DFT results

With PBEsol+DMFT, we obtain for ordered Hf0.25Ti0.75P (space group Pm-3m, no. 221) (on the lattice of HfZr3P4) a γ of 4.578 mJ/(mol K²). With PBEsol+DMFT, we obtain for Hf2MoPb (space group P4/mmm, no. 123) a γ of 4.420 mJ/(mol K²). Calculations on YCuO3 (space group R-3c, no. 167) with PBEsol+DMFT yield a γ of 4.170 mJ/(mol K²). Calculations on SrPd2As2 (space group I4/mmm, no. 139) with PBEsol+DMFT yield a γ of 4.570 mJ/(mol K²). Experiment gives it a Sommerfeld coefficient of 6.45 mJ/(mol K²) (at low temperatures, from the normal-state heat capacity, on a single crystal). With PBEsol+DMFT, we obtain for Hf3PdNi2 (space group P4/mmm, no. 123) a γ of 14.124 mJ/(mol K²). Calculations on palladium monotelluride (PdTe) (space group Fm-3m, no. 225) with PBEsol+DMFT yield a γ of 3.000 mJ/(mol K²). In the lab, PdTe (P63/mmc) shows a Sommerfeld coefficient of 6.3 mJ/(mol K²) (below 10 K, from the heat capacity, on a polycrystal). With PBEsol+DMFT, we obtain for MgZrCo2Ni2 (space group P-4m2, no. 115) (2 + 2 superlattice) a γ of 33.852 mJ/(mol K²). Calculations on Y3CoAl3Si2 (space group P-62m, no. 189) with PBEsol+DMFT yield a γ of 6.948 mJ/(mol K²). With PBEsol+DMFT, we obtain for YRhAuIn (space group Pmmm, no. 47) a γ of 4.528 mJ/(mol K²). With PBEsol+DMFT, we obtain for Au3Pd2 (space group Immm) a γ of 3.290 mJ/(mol K²). With PBEsol+DMFT, we obtain for dicobalt boride (Co2B) (space group I4/mcm, no. 140) a γ of 32.70 mJ/(mol K²). Experiment gives it a Sommerfeld coefficient of 13.401 mJ/(mol K²). With PBEsol+DMFT, we obtain for Ag2CuInS4 (space group I-42m, no. 121) (+1.6% biaxial strain in the (001) plane, other dimensions held) a γ of 17.656 mJ/(mol K²). Calculations on thiospinel FeRh2S4 with PBEsol+DMFT yield a γ of 12.663 mJ/(mol K²). Calculations on IrNi4 (space group I4/m, no. 87) with PBEsol+DMFT yield a γ of 36.145 mJ/(mol K²). Calculations on nickel carbide (Ni3C) (space group R-3c, no. 167) with PBEsol+DMFT yield a γ of 8.120 mJ/(mol K²). With PBEsol+DMFT, we obtain for NbAu4 (space group R-3m, no. 166) a γ of 5.940 mJ/(mol K²).